Computed values

Compound; Symmetry; System; Functional; Average volume per atom [Å³/atom]; observed
orthorhombic LuPa2O6; Immm, orthorhombic; -; r²SCAN; 12.9; -
tetragonal Fe4Ni3; I4/mmm, tetragonal; -1.2% [001] uniaxial strain; r²SCAN; 11.3; -
monoclinic Na3Mn2ZrSe6; C2/m, monoclinic; -; r²SCAN; 22.5; -
orthorhombic VMoPtNi; Pmmm, orthorhombic; -; HSE; 13.3; -
triclinic CsTaOBrCl3; P1, triclinic; -; r²SCAN; 28.9; -
hcp Ag; P63/mmc, hexagonal; -; r2SCAN+SOC; 17.3; volume = 17.81 Å³/atom (diffraction)
Rb2AgAuC4; Pmmm; 1 + 1 superlattice; HSE; 28.2; -
monoclinic SiSe2; P21/c, monoclinic; -; r2SCAN+D3(BJ); 27.1; SiSe2 (Ibam): volume = 28.28 Å³/atom (diffraction)
CaPt3B; P4mm; -; r²SCAN; 15.7; -
cubic HfRuRhIn; F-43m, cubic; -; r²SCAN; 16.5; -
Cs2In2As2O; C2/m; -; GGA-PBEsol; 29.1; -
cubic Mg2Si; Fm-3m, cubic; (110) biaxial strain, ε = +1.5%; PBEsol+D3(BJ); 20.8; unstrained Mg2Si (Fm-3m): volume = 21.34 Å³/atom (diffraction)
In2AsAl2P5; I-4m2; -; r²SCAN; 22.7; -
monoclinic Na3TiCl6; P21/c, monoclinic; -; r2SCAN+U; 23.0; -
triclinic Ca3Cm2Sb3O14; P-1, triclinic; -; r²SCAN; 13.2; -
rhombohedral Al5AsSb4; R3m, rhombohedral; under 3 GPa; r²SCAN; 26.8; -
tetragonal Al3Cu2; I4/mmm, tetragonal; under 4 GPa; r²SCAN; 13.5; -
Cs2KNi3O6; P6/mmm; -; r2SCAN+U; 18.2; -
tetragonal ZnAl2SnAs4; I-42m, tetragonal; -; PET-OMat-S (machine-learned potential); 24.8; -
tetragonal PtNi2Zn; I-4m2, tetragonal; -; LDA; 11.9; -
monoclinic Cs2Ac2NpS6; C2/m, monoclinic; -; r2SCAN+rVV10; 35.5; -
cubic Rb2LiLuBr6; Fm-3m, cubic; -; r2SCAN+rVV10; 31.2; -
cubic Ti3Sn; Pm-3m, cubic; (110) biaxial strain, ε = -1.2%; PET-OMat-S (machine-learned potential); 17.7; -
tetragonal Cs2AuHCl6; I4/mmm, tetragonal; -; r2SCAN+rVV10; 27.5; -
triclinic PdPtSn2S8; P-1, triclinic; (100) biaxial strain, ε = +1.2%; HSE06+D3(BJ); 19.9; -
orthorhombic CH3GeNO; Pnma, orthorhombic; under 4 GPa; rVV10; 10.3; -
orthorhombic YSi3; Cmcm, orthorhombic; -; r²SCAN; 19.0; -
tetragonal Li3NbO4; I-42m, tetragonal; -; HSE; 11.4; Li3NbO4 (C2/m): volume = 9.48 Å³/atom (300 K, diffraction)
monoclinic SrZr2NbN5; P21/c, monoclinic; -; r²SCAN; 13.2; -
monoclinic ScBr2I; C2/m, monoclinic; (001) biaxial strain, ε = -1.2%; r2SCAN+D3(BJ); 32.7; -
monoclinic La2Ga2Al; C2/m, monoclinic; -; r²SCAN; 25.2; -
tetragonal LiYS2; I41/amd, tetragonal; -; SevenNet-l3i5 (machine-learned potential); 20.8; -